Calculated properties

According to GGA-PBEsol, rutile GeO₂ (No. 136) has an elastic constant C13 of 166.9 GPa, an elastic constant C33 of 533.6 GPa, an elastic constant C44 of 142.3 GPa, a Poisson's ratio (Hill average) of 0.258, a longitudinal speed of sound in a polycrystal of 8.153 km/s and a transverse speed of sound in a polycrystal of 4.659 km/s. In experiments on it, the C13 is 187.4 GPa (single crystal, ultrasonics), the C33 is 599.4 GPa (single crystal, ultrasonics), the C44 is 161.5 GPa (single crystal, ultrasonics), the Poisson's ratio is 0.26 (tetragonal, isotropic average), the longitudinal speed of sound is 8.56 km/s (rutile, 293 K, Hill average of single-crystal elastic constants, ultrasonic pulse) and the transverse speed of sound is 4.9 km/s (rutile, 298 K).
At the GGA-PBEsol level, α-Hf (at 3 GPa) shows an elastic constant C13 of 82.15 GPa, an elastic constant C33 of 221.4 GPa, an elastic constant C44 of 50.94 GPa, a Poisson's ratio (Hill average) of 0.301, a longitudinal speed of sound in a polycrystal of 3.776 km/s and a transverse speed of sound in a polycrystal of 2.014 km/s. As measured, Hf (P63/mmc) at ambient pressure has a C13 of 65.5 GPa (single crystal). As measured, Hf (hcp, P63/mmc) at ambient pressure has a C33 of 197 GPa (single crystal), a Poisson's ratio of 0.26, a longitudinal speed of sound of 3671 m/s, or 3.671 km/s (293 K) and a transverse speed of sound of 2000 m/s, or 2 km/s. As measured, Hf (hexagonal, P63/mmc) at ambient pressure has a C44 of 55.7 GPa (single crystal, 293 K).
At the vdW-DF-C09 level, RbKH₂ (No. 123) shows an elastic constant C13 of -3.82 GPa, an elastic constant C33 of 56.37 GPa, an elastic constant C44 of 5.78 GPa, a Poisson's ratio (Hill average) of 0.198, a longitudinal speed of sound in a polycrystal of 3.562 km/s and a transverse speed of sound in a polycrystal of 2.185 km/s.
At the GGA-PBEsol level, Li₂CN₂ (No. 139) (-3% biaxial strain in the (001) plane) shows an elastic constant C13 of 49.56 GPa, an elastic constant C33 of 171.9 GPa, an elastic constant C44 of 5.61 GPa, an energy relative to the unstrained cell of 4.971 meV/atom, a mean in-plane stress, positive in tension of -2.241 GPa and a Poisson's ratio (Hill average) of 0.382.
At the r²SCAN level, MoTaN (No. 160) shows an elastic constant C13 of 236.7 GPa, an elastic constant C33 of 453.5 GPa, an elastic constant C44 of 45.50 GPa, a Drude plasma energy (mean over directions) of 4.340 eV, a Drude plasma energy (in the basal plane) of 4.264 eV and a Drude plasma energy (along c) of 4.490 eV.
At the GGA-PBEsol level, hexagonal NiSe (No. 194) shows an elastic constant C13 of 100.5 GPa, an elastic constant C33 of 202.0 GPa, an elastic constant C44 of 22.86 GPa, a Poisson's ratio (Hill average) of 0.397, a longitudinal speed of sound in a polycrystal of 4.803 km/s and a transverse speed of sound in a polycrystal of 1.985 km/s.
According to GGA-PBEsol, AlB2-type ScB2 (P6/mmm) has an elastic constant C13 of 75.59 GPa, an elastic constant C33 of 382.8 GPa, an elastic constant C44 of 196.1 GPa, a Poisson's ratio (Hill average) of 0.119, a longitudinal speed of sound in a polycrystal of 11.23 km/s and a transverse speed of sound in a polycrystal of 7.386 km/s.
According to GGA-PBEsol, L11 NiCu (R-3m) has an elastic constant C13 of 116.2 GPa, an elastic constant C33 of 359.1 GPa, an elastic constant C44 of 66.09 GPa, a Poisson's ratio (Hill average) of 0.317, a longitudinal speed of sound in a polycrystal of 5.730 km/s and a transverse speed of sound in a polycrystal of 2.964 km/s.
At the GGA-PBEsol level, WGeSi (No. 107) shows an elastic constant C13 of 101.1 GPa, an elastic constant C33 of 453.6 GPa, an elastic constant C44 of 177.1 GPa, a Drude plasma energy (mean over directions) of 2.806 eV, a Drude plasma energy (in the basal plane) of 2.624 eV and a Drude plasma energy (along c) of 3.138 eV.
According to GGA-PBEsol, NbLuO₄ (No. 141) has an elastic constant C13 of 90.44 GPa, an elastic constant C33 of 268.8 GPa, an elastic constant C44 of 20.22 GPa, a Poisson's ratio (Hill average) of 0.377, a longitudinal speed of sound in a polycrystal of 5.426 km/s and a transverse speed of sound in a polycrystal of 2.408 km/s.
At the LDA level, LiBeSb (P4/nmm) shows an elastic constant C13 of 20.45 GPa, an elastic constant C33 of 65.19 GPa, an elastic constant C44 of 25.96 GPa, a Poisson's ratio (Hill average) of 0.271, a longitudinal speed of sound in a polycrystal of 4.156 km/s and a transverse speed of sound in a polycrystal of 2.331 km/s.
According to r²SCAN, NbHfSi (No. 156) has an elastic constant C13 of 100.1 GPa, an elastic constant C33 of 242.3 GPa, an elastic constant C44 of 64.16 GPa, a Poisson's ratio (Hill average) of 0.334, a longitudinal speed of sound in a polycrystal of 4.734 km/s and a transverse speed of sound in a polycrystal of 2.363 km/s.